First-principles data

- MgPd12Al3 (space group P4/mmm): r2SCAN mean atomic volume 14.7 Å³/atom
- CaTiO3 (space group R-3): B3LYP mean atomic volume 12.4 Å³/atom; vs observed: CaTiO3 (Pnma): volume 11.17 Å³/atom (298 K, diffraction)
- scheelite LiErF4: r2SCAN mean atomic volume 11.5 Å³/atom
- Ba2Sn3S8 (space group C2/m): r²SCAN+rVV10 mean atomic volume 27.4 Å³/atom
- Ba3NbP4 (space group Pnma): r²SCAN+rVV10 mean atomic volume 28.8 Å³/atom
- TaW2S4Se2 (space group P3m1), +2.25% biaxial strain in the (0001) plane: r²SCAN+D3(BJ) mean atomic volume 20.6 Å³/atom
- NaBaBSe3 (space group C2/m): r²SCAN+rVV10 mean atomic volume 25.9 Å³/atom
- Zr2Co2Zn3 (space group C2/m): r2SCAN mean atomic volume 15.4 Å³/atom
- zircon DyVO4: rev-vdW-DF2 mean atomic volume 13.4 Å³/atom; vs observed: volume 13.42 Å³/atom (diffraction)
- In4GaP3As2 (space group R3m): HSE06 mean atomic volume 25.7 Å³/atom
- Mg2Zn3Te5 (space group I4/mmm): r²SCAN+D3(BJ)-ATM mean atomic volume 24.3 Å³/atom
- K4CaF6 (space group R-3c): r2SCAN mean atomic volume 17.9 Å³/atom
- KCa2IO6 (space group Pmn21): r2SCAN mean atomic volume 14.6 Å³/atom
- TiCo2PdSi5 (space group P3m1): PBEsol mean atomic volume 14.0 Å³/atom
- Sc2ZrNiCu2Al3 (space group Amm2), +1.5% biaxial strain in the (100) plane: r2SCAN mean atomic volume 16.3 Å³/atom
- rock-salt InAs, at 1 GPa: HSE06 mean atomic volume 22.5 Å³/atom; vs observed: InAs (F-43m) at ambient pressure: volume 27.79 Å³/atom (diffraction)
- K2CuAuI6 (space group I4/mmm): HSE06 mean atomic volume 40.8 Å³/atom
- B6P (space group R-3m): PBEsol mean atomic volume 8.7 Å³/atom
- TiNi3 (space group R-3m): r2SCAN mean atomic volume 11.4 Å³/atom; vs observed: TiNi3 (P63/mmc): volume 11.67 Å³/atom (diffraction)
- HgSe (space group P3_221), -1.5% uniaxial strain along [1-100]: SevenNet-l3i5 (machine-learned potential) mean atomic volume 28.9 Å³/atom; vs observed: unstrained HgSe (F-43m): volume 28.15 Å³/atom (diffraction)
- Fr6I5Cl (space group C2/m): r²SCAN+rVV10 mean atomic volume 56.8 Å³/atom
- LaAlTeO6 (space group P312): HSE06 mean atomic volume 12.9 Å³/atom
- ZnGe0.125Si0.875P2 (space group I-42d), random alloy: r2SCAN mean atomic volume 19.0 Å³/atom
- CsKLi2ZrSe4 (space group P2): r2SCAN mean atomic volume 31.0 Å³/atom
- Sc4Se3S (space group Cmmm): PBEsol mean atomic volume 19.0 Å³/atom
- Nb4AlGeC2 (space group P-6m2): r2SCAN mean atomic volume 14.5 Å³/atom
- BaNi2F6 (space group P-31m): r²SCAN+U mean atomic volume 15.2 Å³/atom
- BaCuZn2Ga (space group Imm2): PBEsol mean atomic volume 20.4 Å³/atom
- wurtzite-kesterite Ag2ZnSiS4, +1.5% uniaxial strain along [001]: PBEsol mean atomic volume 20.3 Å³/atom
- ScOF (space group Pmmn): SevenNet-l3i5+D3(BJ) (machine-learned potential) mean atomic volume 11.7 Å³/atom; vs observed: ScOF (P21/c): volume 11.46 Å³/atom (diffraction)
- Zr3TiS8 (space group R-3m), at 4 GPa: r²SCAN+rVV10 mean atomic volume 20.6 Å³/atom
- SrMg2Sn2 (space group I4/mmm), -1.2% uniaxial strain along [110]: MACE-MPA-0 (machine-learned potential) mean atomic volume 28.0 Å³/atom